Simulation summary

Task: estimate the HSE06 hybrid DFT result for AsBrCd [P2_1/m].
Answer: calculated least direct gap 0.93 eV and calculated band gap with spin-orbit coupling 0.87 eV

Q: What does r2SCAN+U give for CoLiMgMn2O8Zn [P2_12_12_1]?
A: The energy of formation is -2.03 eV per atom.

Q: What does r2SCAN+rVV10 give for the cubic MgSe(100)/cubic GaP(100) interface?
A: The work of separation is 0.95 J/m², the shortest distance across is 2.68 Å and the interface dipole is -0.86 eV.

Q: What does r2SCAN meta-GGA give for NSc3Zn [R-3c]?
A: The interband ε2 (0.5 eV) is 25, the interband ε2 (0.75 eV) is 20, the interband ε2 (1 eV) is 22, the interband ε2 (1.25 eV) is 20, the interband ε2 (1.5 eV) is 21 and the interband ε2 (2 eV) is 16.

Q: What does r2SCAN+rVV10 give for Br6Fr2KPu [Fm-3m]?
A: The net moment is 0.50 μB per atom.

Task: estimate the r2SCAN+rVV10 result for NSb2Sr6 [P2_1/c].
Answer: resistivity times mean free path along worst axis 49.1 ×10⁻¹⁶ Ω m²

Q: What does r2SCAN+rVV10 give for Ga2MgS2Se2 [R-3m]?
A: The gap slope with pressure is 69.9 meV/GPa, the calculated gap slope with log volume is -2.47 eV, the calculated least direct gap slope with log volume is -2.47 eV and the hydrostatic bulk modulus is 35.4 GPa.

Q: What does r2SCAN meta-GGA give for Sc5CS5 [C2/m]?
A: The elastic constant (C11) is 198 GPa, the elastic constant (C12) is 42.0 GPa, the elastic constant (C13) is 50.0 GPa, the elastic constant (C22) is 228 GPa, the elastic constant (C23) is 38.1 GPa and the elastic constant (C33) is 195 GPa.

Task: estimate the DFT (PBEsol) result for MoPt4 [I4/m] ((001) in-plane biaxial strain of +0.5%) (remark: without LO-TO splitting).
Answer: top optical phonon 173 cm⁻¹

Q: What does r2SCAN meta-GGA give for Hf4Ir3Ru [I4/mmm]?
A: The calculated band gap is 0.00 eV.

Q: What does r2SCAN+rVV10 give for Cl4Ta [C2/m] (absolute temperature 300 K)?
A: The lattice thermal conductivity within one 100 nm grain (a) is 0.61 W/(m K), the lattice thermal conductivity within one 100 nm grain (b) is 6.5 W/(m K) and the lattice thermal conductivity within one 100 nm grain (c) is 0.64 W/(m K).

Q: What does r2SCAN + SOC give for F9In3V2 [R-3c]?
A: The orbital moments (spins along c, V) is -0.026 μB and the orbital moments (spins along a, V) is -0.039 μB.

Q: What does r2SCAN meta-GGA give for beta-HPd?
A: The states at the Fermi level per eV per atom of its element (Pd 4d) is 0.30 and the states at the Fermi level per eV per atom of its element (H 1s) is 0.088.

Q: What does r2SCAN meta-GGA give for the (11-20) surface of Cu7Si6O18 [R3]?
A: The surface energy is 0.67 J/m².

Q: What does r2SCAN meta-GGA give for AlCTi2 [R3m]?
A: The percent change of axes for 1 percent of volume (a) is 0.32 and the percent change of axes for 1 percent of volume (c) is 0.37.

Q: What does HSE06 hybrid DFT give for a (100) slab of HgSe4SnTl2 [I-42m] (terminated by 2 Se over Tl2HgSn, from the bulk band edges)?
A: The surface ionization energy is 5.48 eV.

Task: estimate the HSE06+D3 result for SnSr2 [Pnma].
Answer: volume 35.4 Å³ per atom
In experiments on it, the volume is 37.95 Å³/atom (diffraction).

Q: What does HSE06 hybrid DFT give for Gd3NaO14Sb2Ti2 [C2/m]?
A: The calculated band gap is 4.11 eV.

Task: estimate the r2SCAN+rVV10 result for Fm-3m PbF2(110) on I-42d AgGaS2(101).
Answer: work of separation 0.790 J/m², shortest distance across 1.86 Å and interface dipole -1.77 eV

Task: estimate the HSE06 hybrid DFT result for In2SeTe2 [Cc].
Answer: calculated least direct gap 1.69 eV, calculated band gap with spin-orbit coupling 1.49 eV and calculated least direct gap with spin-orbit coupling 1.49 eV

Q: What does r2SCAN meta-GGA give for CsHg(NO3)Cl2 [P63/mmc]?
A: The mean Bader basin volume (Cs) is 36.6 Å³, the mean Bader basin volume (Hg) is 22.7 Å³, the mean Bader basin volume (N) is 5.8 Å³, the mean Bader basin volume (Cl) is 29.4 Å³ and the mean Bader basin volume (O) is 16.8 Å³.

Q: What does r2SCAN meta-GGA give for α-O7V2Zn2 [C2/c]?
A: The shear modulus is 32 GPa and the Young's modulus is 81 GPa.

Q: What does r2SCAN meta-GGA give for Rh9TiV2 [P4/mmm]?
A: The absorption of a small sphere in water (400 to 700 nm) is 5.8 μm²/μm³ and the absorption of a small sphere in water (700 to 1350 nm) is 2.1 μm²/μm³.

Task: estimate the r2SCAN meta-GGA result for the (111) surface of B2 ScRh [Pm-3m] (ending in Rh over Sc).
Answer: work function 4.11 eV

Task: estimate the r2SCAN+U+rVV10 result for Cl8Co2PbRb [R-3].
Answer: resistivity times mean free path along worst axis 382 ×10⁻¹⁶ Ω m² and spin polarisation of current -30 %

Q: What does r2SCAN+rVV10 with HSE06 band edges give for P42/mnm FeF2(110) on C2/m HgCdO2(100)?
A: The valence offset (film less substrate) is 0.385 eV and the conduction offset (film less substrate) is 2.24 eV.

Q: What does r2SCAN with HSE06 band edges give for Ni incorporated on the Ge sublattice in ordered BeGeAs1.5P0.5 [C2] (in the growth environment that most promotes this defect)?
A: The formation energy with Fermi level in mid gap is 1.53 eV.

Q: What does r2SCAN+rVV10 give for the α-V3S(110)/cubic CdTe(100) interface, fit 2 (remark: this method failed a lab check: work of separation)?
A: The work of separation is 1.48 J/m².

Q: What does r2SCAN meta-GGA give for Ba6Sr [R-3m]?
A: The elastic constant (C11) is 20.1 GPa, the elastic constant (C12) is 4.1 GPa, the elastic constant (C13) is 2.7 GPa, the elastic constant (C33) is 21.1 GPa, the elastic constant (C44) is 5.8 GPa and the elastic constant (C14) is 3.4 GPa.

Task: estimate the r2SCAN + SOC result for conduction electrons in barium tetragermanate-type BaO9Si4 [P321].
Answer: Seebeck coefficient at 900 K (doping 1e+18 per cm³) -616 μV/K, Seebeck coefficient at 900 K (doping 1e+19 per cm³) -419 μV/K, Seebeck coefficient at 900 K (doping 1e+20 per cm³) -232 μV/K and Seebeck coefficient at 900 K (doping 1e+21 per cm³) -100 μV/K

Task: estimate the r2SCAN meta-GGA result for Ni2PdPt9 [P4/mmm].
Answer: energy above hull 0.0 meV/atom, cohesive energy 5.46 eV/atom and density 18.7 g/cm³

Task: estimate the r2SCAN meta-GGA result for Y3MgIr3Zn2 [Amm2].
Answer: width of hyperbolic range 0.00 eV and mean interband ε2 from 800 to 2500 nm 38